When WO2 (P21/c) is measured, the volume is 11.09 Å³/atom (diffraction). According to HSE06+D3(BJ), tungsten dioxide (R3m, rhombohedral) has an atomic volume of 11.0 Å3/atom. According to r2SCAN, Na4(AsO4)(OH) (Pnma, orthorhombic) has a u_rms(As) along a at 298 K of 0.095 Å, a b-axis RMS displacement of As at 298 K of 0.080 Å, an rms thermal displacement of As atoms parallel to c at 298 K of 0.083 Å, a u_rms(O) along a at 298 K of 0.122 Å, a b-axis RMS displacement of O at 298 K of 0.116 Å and an rms thermal displacement of O atoms parallel to c at 298 K of 0.120 Å. At the r2SCAN, for the best-conducting or the mean polarisation level, Nb2CuAl3 (R-3m) (remark: above a zero of ε1 at 0.18 eV that is too damped to count) shows an energy of the lowest-lying plasmon mode for the most conducting or the mean polarization of 18.63 eV. At the r2SCAN+U level, Ba2FeWO6 (R-3m) shows a valence-band separation Ev1 − Ev2 within the VBM spin channel of 0.00 eV. At the r2SCAN level, Y10RuZn3 (P6_3/mmc, hexagonal) shows a magnetization M of 0.08 Bohr magnetons per atom. At the r2SCAN+rVV10 level, Y4BiP2 (Cmcm, orthorhombic) shows a stiffness matrix element C44 of 34.9 GPa, a stiffness matrix element C55 of 45.6 GPa and a stiffness matrix element C66 of 64.1 GPa. According to r2SCAN, the (001) surface of ZrAl2Ge (Pmma) has a workfunction of 3.83 eV. At the HSE06 level, neutral antisite copper on the silver sublattice (Cu(Ag)) in NiAgCu2 (I4/mmm, tetragonal) (supercell of 32 atoms) shows a density of states within about 0.4 eV of the Fermi energy of 0.274 states/eV per atom. At the r2SCAN+rVV10 with HSE06 band edges level, a vacant tellurium site (Va(Te)) in BaCa5Te6 (C2/m, monoclinic) (8j site at (0.24, 0.33, 0.74)) (remark: further charges may be stable) shows a no. of unpaired e⁻ (charge +2) of 0.00, a no. of unpaired e⁻ (charge +1) of 1 and a no. of unpaired e⁻ (charge 0) of 0.00. At the HSE06 with spin–orbit coupling level, electrons in YScW2N6 (C2/c) shows an absolute Seebeck coefficient S(T = 900 K) at doping level N = 1e+18 cm⁻³ of -719 uV/K, an absolute Seebeck coefficient S(T = 900 K) at doping level N = 1e+19 cm⁻³ of -521 uV/K, an absolute Seebeck coefficient S(T = 900 K) at doping level N = 1e+20 cm⁻³ of -324 uV/K and an absolute Seebeck coefficient S(T = 900 K) at doping level N = 1e+21 cm⁻³ of -140 uV/K. At the r2SCAN level, CaVAsO6 (P-31c) shows a bandgap pressure coefficient αP of 6.0 meV/GPa, a calculated volumetric deformation potential of the energy gap of -0.68 eV, a calculated logarithmic volume derivative of the minimum direct bandgap of -0.80 eV and a bulk modulus (K) of 113 GPa. At the r2SCAN level, tantalum diphosphide (C2/m, monoclinic) (remark: metallic, and in good metals electrons carry most of the heat) shows a B/G of 1.41, a longitudinal sound velocity vL of 6.30 km s⁻¹, a transverse speed of sound of 3.81 km s⁻¹, a Debye velocity of 4.21 km s⁻¹, a T_Debye of 498 K and a glass limit of κ_lat of 1.2 W m⁻¹ K⁻¹. According to r2SCAN, Ti3Ir2Zn (P4/mmm, tetragonal) has an average net Bader charge per Ti atom of 1.43 e, an average net Bader charge per Ir atom of -1.70 e and an average net Bader charge per Zn atom of -0.87 e. At the r2SCAN+rVV10 with dielectric-dependent hybrid r2SCAN band edges level, the tetragonal ZnGeP2(110)/tetragonal AgGaS2(110) interface (remark: this method missed its lab check) shows a hole barrier from ZnGeP2 into AgGaS2 of 0.95 eV and an electron barrier from AgGaS2 into ZnGeP2 of 0.17 eV. According to r2SCAN+rVV10, C14H28N12O10 (P-1, triclinic) has a formation energy from the elements of -0.54 eV/atom. At the r2SCAN level, Mg2Cd4SSe5 (Pm, monoclinic) shows an a-axis lattice constant of 7.370 Å, a b-axis length of 4.266 Å and a c of 10.44 Å. At the r2SCAN level, Ba3Ir3In (Cmcm) shows an unscreened Drude plasma frequency ħω_p of 2.31 eV, a lowest of the three principal unscreened plasma energies of 1.61 eV, an energy of the lowest-lying plasmon of 10.74 eV, a solar-weighted absorptance of an optically thick sample of 51 %, a fraction of daylight transmitted by a 10-nm-thick film of 31 % and a spectral extent of optical hyperbolicity of 0.00 eV. At the r2SCAN+rVV10 with HSE06 band edges level, Ta on Mo's site in 2H-MoS2 (P63/mmc) (remark: The perfect crystal gains by a distortion that a defect or a carrier set off in another calculation, so it is probably unstable at 0 K, and these numbers are for the undistorted form) shows a (0/-) defect level above the top of the valence band of 0.09 eV and a (0/-) defect level below the bottom of the conduction band of 1.35 eV. According to r2SCAN, CaMgAl (Imma, orthorhombic) has a Ca-site Vzz of 0.77 ×10²¹ V/m², an EFG asymmetry parameter η at the Ca site of 0.79, a magnitude of CQ(Ca) of 0.757 MHz, a maximum calcium nuclear quadrupole resonance (NQR) frequency of 0.151 MHz, a Mg-site Vzz of 0.21 ×10²¹ V/m² and an EFG asymmetry parameter η at the Mg site of 0.95. According to SevenNet-0 (machine-learned potential), Zn3Al (C2/m, monoclinic) (+2% (010) biaxial strain, out-of-plane dimension fixed) has a lowest q = 0 optical phonon frequency ν_opt (minus sign if imaginary) of 49.71 cm-1. According to r2SCAN, Ni2PdPtSn2 (P4mm) (remark: elastically unstable) has a theoretical density of 11.4 g cm⁻³. According to r2SCAN, MgPdIn4 (Cmcm, orthorhombic) has a shortest Pd–In distance of 2.78 Å, a shortest Mg–Pd distance of 2.82 Å and a first-neighbor distance r(In–In) of 2.89 Å. According to r2SCAN+U, iron tungstate (P-1, triclinic) has a magnetization M of 0.00 Bohr magnetons per atom. In experiments on unstrained Sr2VO4 (I4/mmm), the highest zone-centre phonon is 605 cm⁻¹ (polycrystal, 280 K, Lorentz fit to infrared reflectivity). According to PET-OMat-S (machine-learned potential), α-Sr2VO4 ((001) biaxial strain, ε = +2%) (remark: without LO-TO splitting) has a highest-frequency Γ mode without LO–TO splitting of 599 cm-1. According to r2SCAN, Ba(ClO3)2 (Fdd2) has a hole effective mass along the a axis of 9.3 m₀, a b-axis hole effective mass of 16 m₀ and a c-axis hole effective mass of 18 m₀. At the r2SCAN shifted to the HSE06 gap level, Y3AgO6 (P-1, triclinic) shows a calculated E_onset − Eg of 0.22 eV, a lowest photon energy with direct absorption coefficient α_dir ≥ 10 μm⁻¹ of 3.03 eV, an α at 589 nm (direct transitions only) of 0.00 per μm and a theoretical maximum power conversion efficiency of a 0.5 μm thick solar cell from direct absorption of 8.2 %. At the GFN1-xTB (tight binding) level, tungsten triselenide (Pm-3m, cubic) (+2.4% (001) biaxial strain, out-of-plane dimension fixed) (remark: without LO-TO splitting) shows a highest-frequency Γ mode without LO–TO splitting of 256 cm-1. At the r2SCAN+U shifted to the HSE06 gap level, CdNi2F6 (P4_2/mnm, tetragonal) shows an index of refraction at 589 nm for light polarized perpendicular to the c-axis of 1.56 and an index of refraction for c-polarized light (589 nm) of 1.58. According to PBEsol+DMFT, Cu2SiO4 (I-42d, tetragonal) has a largest persistent d-electron local moment in the paramagnet of 0.956 μB and a highest instantaneous on-site magnetic moment of the d electrons of 0.981 μB. According to r2SCAN+rVV10, Rb2CuPuBr6 (C2/m, monoclinic) has an absolute local spin moment on Pu including SOC of 4.62 μB. At the r2SCAN+rVV10 with HSE06 band edges level, a germanium dopant on an arsenic site (Ge(As)) in ScAsS3 (Pnma, orthorhombic) (remark: further charges may be stable) shows a (+/-) defect level above the top of the valence band of 0.35 eV and a (+/-) defect level below the bottom of the conduction band of 1.25 eV. At the r2SCAN level, Y2GeAs (Cmcm) shows a theoretical density of 5.65 g cm⁻³, an E_compound − E_competing phases of 18 meV atom⁻¹, an atomization energy per atom of 5.13 eV/atom and a DOS at the Fermi level of 0.32 per eV per atom.